Pd2As (Cmc21) | r2SCAN | formation energy: -0.37 eV/atom
monoclinic K2NpPuTe4 (P2/m) | r2SCAN+rVV10 | formation energy: -1.42 eV/atom
orthorhombic Ga2AlP2Bi (Imm2) | PBEsol+D3(BJ) (remark: doubtful: it includes the strain energy of another functional's geometry) | formation energy: -0.15 eV/atom
Cr4RuIr3 (I4/mmm) | r2SCAN | formation energy: -0.14 eV/atom
Ba2Pd6AgSb (C2/m) | r2SCAN | formation energy: -0.52 eV/atom
tetragonal ScTaTi2P2 (I4mm) | optB88-vdW | formation energy: -1.02 eV/atom
tetragonal Ni6GaAs (P4/mmm) | r2SCAN | formation energy: -0.22 eV/atom
rhombohedral AlB8 (R-3m) | r2SCAN | formation energy: 0.26 eV/atom
B2 ZrRu (Pm-3m) | PBE0 | formation energy: -0.93 eV/atom; vs experiment: formation enthalpy = -0.712 eV/atom (calorimetry)
LiSr3BiO6 (C2/c) | r2SCAN | formation energy: -2.35 eV/atom
Ba2ErInS5 (Cmc21) | r2SCAN+rVV10 | formation energy: -2.05 eV/atom
cubic strontium lutetium oxide (Fd-3m) | r2SCAN | formation energy: -3.59 eV/atom